First-principles data

When cubic InY3O (#221) is calculated with r2SCAN meta-GGA, the shear modulus is 50.8 GPa, the Young's modulus is 128 GPa, the Poisson ratio is 0.26, the density is 6.08 g/cm³, the hydrostatic bulk modulus is 87.2 GPa and the universal anisotropy index is 0.00.

When hexagonal Ga3PtCa3Ge2 (#189) is calculated with r2SCAN meta-GGA, the shear modulus is 49.9 GPa, the Young's modulus is 121 GPa, the Poisson ratio is 0.22, the density is 6.14 g/cm³, the hydrostatic bulk modulus is 71.3 GPa and the universal anisotropy index is 0.28.

We ran r2SCAN meta-GGA on orthorhombic ordered Hf0.25Ti0.75Ru (#47) and found that its shear modulus is 114 GPa, its Young's modulus is 292 GPa, its Poisson ratio is 0.28, its density is 10 g/cm³, its hydrostatic bulk modulus is 222 GPa and its universal anisotropy index is 0.36.

When cubic SnTe3O8 (#206) is calculated with r2SCAN meta-GGA, the shear modulus is 38.3 GPa, the Young's modulus is 82.8 GPa, the Poisson ratio is 0.08, the density is 5.86 g/cm³, the hydrostatic bulk modulus is 32.9 GPa and the universal anisotropy index is 0.28. Experiment gives SnTe3O8 (Ia-3) a density of 6.04 g/cm³ (cubic, calculated from lattice parameter, X-ray density).

We ran r2SCAN meta-GGA on tetragonal Zn7Be5AsP7 (#115) and found that its shear modulus is 46 GPa and its Young's modulus is 117 GPa.

When cubic Sc2O3 (#206) is calculated with r2SCAN meta-GGA, the shear modulus is 86.8 GPa and the Young's modulus is 225 GPa. In experiments on Sc2O3 (Ia-3), the shear modulus is 90 GPa (cubic, 293 K) and the Young's modulus is 220 GPa (cubic, 293 K).

When WC-type NbN (#187) is calculated with r2SCAN meta-GGA, the shear modulus is 226 GPa and the Young's modulus is 553 GPa. Measurements on NbN (hexagonal epsilon-NbN, P63/mmc) find a shear modulus of 200.5 GPa (ceramic, 300 K, ultrasonic interferometry). Measurements on NbN (ε, hexagonal, P63/mmc) find a Young's modulus of 480 GPa.

We ran r²SCAN+rVV10 on orthorhombic ordered Cd0.75Zn0.25S (#31) and found that its shear modulus is 19 GPa and its Young's modulus is 53 GPa.